compound  symmetry  functional  result  observed
rhombohedral ReVCl6  No. 146  r2SCAN+rVV10  theoretical minimum direct band gap 0.95 eV  -
monoclinic V2NiSe4  No. 12  PBE  volume 17.3 Å³ per atom  volume 17.41 Å³/atom (diffraction)